DFT results

In the lab, Sm2SiO4Te (orthorhombic) shows a density of 7.096 g/cm³ (single crystal, 115 K, calculated from X-ray cell). r2SCAN meta-GGA predicts that Sm$_{2}$SiO$_{4}$Te in Pbcm (remark: 4f levels left out) has an energy above the hull (EAH) of 0.0 meV per atom, a density ρ of 6.98 g/cm3 and a formation energy with SOC of -3.168 eV per atom.
r2SCAN+rVV10 gives Te$_{2}$SO$_{7}$ in Pmn2$_{1}$ a ratio of bulk to shear moduli (K/G) of 1.82, a longitudinal acoustic velocity of 4.01 km/s, a transverse wave speed c$_{T}$ of 2.26 km/s, an average speed of sound of 2.51 km/s, a θ$_{Debye}$ of 312 K and a κ$_{L}$,min of 0.83 W m⁻¹ K⁻¹.
r2SCAN meta-GGA gives La$_{2}$YNi$_{4}$Ga$_{2}$ in C2/m an imaginary part of the dielectric constant due to interband transitions at 3 eV of 12 and an imaginary part of the dielectric constant due to interband transitions at 5 eV of 7.0.
r2SCAN+rVV10 predicts that monolayer antimonene on Ta2Se has an unrelaxed W$_{sep}$ of 0.303 J m-2, a vertical separation d$_{z}$ at the interface of 3.40 Å, a WF of the contact of 3.77 eV and a vacuum level with the sheet relative to that without it of 0.217 eV.
In experiments on Cd0.5Zn0.5Te (alloy, F-43m), the thermal conductivity is 2.473 W/(m K) (295 K, photopyroelectric diffusivity and effusivity). r2SCAN+rVV10 predicts that CdZnTe$_{2}$ in R3m (absolute temperature 300 K) has a lattice thermal conductivity (k$_{L}$) of 5.2 W m⁻¹ K⁻¹, an isotopically pure lattice thermal conductivity of 5.3 W m⁻¹ K⁻¹, a phonon thermal conductivity for a grain size of 100 nm of 2.9 W m⁻¹ K⁻¹, a lattice thermal diffusivity of 4.0 mm²/s, a C$_{V}$ of 1.28 MJ/(m³ K) and a heat-capacity-weighted anharmonic phonon linewidth as a percentage of frequency of 1.6.
r2SCAN meta-GGA gives the (100) surface of TiTa in Cmmm (6.9 Å film) (remark: doubtful: the cells may differ in a second way, such as a distortion that only some of them made, so their differences needn't come from the stated change) an E$_{surf}$ of 2.26 J m-2.
r2SCAN+U+rVV10 predicts that KMgNiCl6 in C2 has a largest on-site spin moment (sphere-integrated) of 1.19 μB.
HSE06 hybrid DFT predicts that Rb$_{2}$OsBr$_{4}$Cl$_{2}$ in C2/m has a calculated smallest direct band-gap energy E$_{g}$,dir of 1.58 eV.